Computed values

| compound | symmetry | case | experiment | theory | result |
|---|---|---|---|---|---|
| Ca3SiO | Imma, no. 74 | - | band gap 0.87 eV (powder, diffuse reflectance) | DFT (r2SCAN) | theoretical smallest valence-to-conduction band separation at the same k-point 0.30 eV |
| ZrAuAl | P63/mmc, no. 194 | uniaxial [11-20] strain of +3% | - | DFT-PBEsol | density of states within about 0.2 eV of the Fermi energy 0.799 states/eV per atom; strain energy Es 8.496 meV/atom; longitudinal stress in uniaxial tension (+) or compression (−) 5.269 GPa |